Benchmark for antifluorite Li2S

Density. Measurements give 1.7 g/cm³, 1.66 g/cm³, 1.63 g/cm³ (fluorite, X-ray) and 1.64 g/cm³ (cubic, 298 K). Calculations give 1.68 g/cm³ with vdW-DF3-opt2, 1.66 g/cm³ with DFT (r2SCAN), 1.67 g/cm³ with r2SCAN+rVV10, 1.643 g/cm³ with DFT (PBE), 1.66 g/cm³ with r2SCANh, 1.688 g/cm³ with DFT (PBEsol) and 1.67 g/cm³ with hybrid DFT (HSE06).

Volume. Measurements give 15.62 Å³/atom (diffraction). Calculations give 15.35 Å³/atom with PET-MAD (a learned potential that was trained on r2SCAN), at its own relaxed structure and not DFT's, 15.2 Å³/atom with r2SCAN0, 14.81 Å³/atom with mBEEF, 14.39 Å³/atom with DFT-LDA, 15.36 Å³/atom with DFT (r2SCAN), 14.16 Å³/atom with PET-OMAD-S+D3(BJ) (machine-learned potential), 14.18 Å³/atom with CHGNet 0.3.0+D3(BJ) (machine-learned potential), 15.41 Å³/atom with PET-OMat (a learned potential that was trained on PBE), at its own relaxed structure and not DFT's, 14.68 Å³/atom with PBE+D3(BJ), 15.07 Å³/atom with DFT (PBEsol), 14.55 Å³/atom with PBEsol+D3(BJ), 15.48 Å³/atom with DFT (PBE), 15.14 Å³/atom with vdW-DF3-opt2 and 14.32 Å³/atom with PET-OMat-S+D3(BJ) (machine-learned potential).

Formation energy. In the lab it is -446.6 kJ/mol, or -1.543 eV/atom (formation enthalpy, 298 K), -446.9 kJ/mol, or -1.544 eV/atom (formation enthalpy, cubic, 298 K) and -441.4 kJ/mol, or -1.525 eV/atom (formation enthalpy, 298 K). Calculations give -1.382 eV/atom with vdW-DF-cx, -1.535 eV/atom with r2SCANh, -1.459 eV/atom with hybrid DFT (HSE06), -1.465 eV/atom with MS2, -1.358 eV/atom with DFT (PBEsol), -1.569 eV/atom with r2SCAN0, -1.465 eV/atom with DFT-LDA, -1.518 eV/atom with r2SCAN+D4, -1.491 eV/atom with revPBE+D3, -1.501 eV/atom with BLYP, -1.307 eV/atom with revPBE, -1.358 eV/atom with DFT (PBE), -1.407 eV/atom with BEEF-vdW and -1.312 eV/atom with SevenNet-0 (machine-learned potential).

Bulk modulus. Experiment gives 52 GPa and 41 GPa. Calculations give 46.93 GPa with PBE+D3(BJ), 43.66 GPa with r2SCAN+D3(BJ), 38.33 GPa with MACE-MPA-0 (machine-learned potential), 42.49 GPa with DFT (PBEsol), 46.18 GPa with DFT-LDA, 44.7 GPa with PET-OMAD-S+D3(BJ) (machine-learned potential), 43.69 GPa with PBE+D4, 46.79 GPa with PET-OMat-S+D3(BJ) (machine-learned potential), 42 GPa with DFT (r2SCAN), 46.71 GPa with PBEsol+D3, 43 GPa with r2SCAN+rVV10, 40.71 GPa with DFT (PBE), 37.63 GPa with PET-OMAD-S (machine-learned potential) and 47.35 GPa with PBEsol+D3(BJ).

Highest zone-center phonon (calculated without LO-TO splitting). Measurements give 373 cm⁻¹ (powder, Raman spectroscopy). Calculations give 375.5 cm⁻¹ with AM05, 349.5 cm⁻¹ with MACE-MPA-0 (machine-learned potential), 396.1 cm⁻¹ with PBE+D3, 410.2 cm⁻¹ with PET-OMat-S+D3(BJ) (machine-learned potential), 395.8 cm⁻¹ with r2SCAN+D3(BJ), 387.4 cm⁻¹ with DFT (PBEsol), 378.9 cm⁻¹ with PET-OMAD-S (machine-learned potential), 388.2 cm⁻¹ with revPBE, 373.4 cm⁻¹ with DFT (PBE), 373.1 cm⁻¹ with PET-MAD-S 1.6 (machine-learned potential), 399.8 cm⁻¹ with DFT-LDA, 384 cm⁻¹ with DFT (r2SCAN), 382.3 cm⁻¹ with rev-vdW-DF2 and 394.1 cm⁻¹ with SCAN.

Entropy at 300 K. Experiment gives 61 J/(mol K) (standard entropy, 298 K) and 60.7 J/(mol K) (standard entropy, cubic, 298 K). Calculations give 56.67 J/(K mol Li2S) with DFT-LDA, 58.86 J/(K mol Li2S) with DFT (PBEsol), 59.94 J/(K mol Li2S) with PET-OMAD-S (machine-learned potential) and 60.84 J/(K mol Li2S) with DFT (PBE).

Lattice constant a. Experiment gives 5.716 Å, 5.71 Å (fluorite, X-ray diffraction) and 5.7 Å (fluorite). Calculations give 5.762 Å with BLYP, 5.776 Å with revPBE, 5.655 Å with DFT (PBEsol), 5.679 Å with optB86b-vdW, 5.641 Å with MS2, 5.568 Å with DFT-LDA, 5.674 Å with PBE0, 5.695 Å with rVV10, 5.685 Å with AM05, 5.706 Å with DFT (PBE), 5.69 Å with DFT (r2SCAN), 5.675 Å with hybrid DFT (HSE06), 5.707 Å with vdW-DF-cx and 5.686 Å with optB88-vdW.

Cohesive energy. In the lab it is 247.9 kcal/mol, or 3.583 eV per atom and 3.59 eV per atom (heats of formation). Calculations give 3.58 eV/atom with diffusion Monte Carlo on cohesion (with LDA's fixed nodes), 3.41 eV/atom with the RPA on formation and cohesion (on r2SCAN's orbitals), 3.62 eV/atom with r2SCAN+rVV10, 3.45 eV/atom with DFT (PBE), 3.41 eV/atom with RPA, on the r2SCAN structure, 3.58 eV/atom with diffusion Monte Carlo, on the r2SCAN structure, 3.65 eV/atom with AFQMC, on the r2SCAN structure and 3.55 eV/atom with DFT (r2SCAN).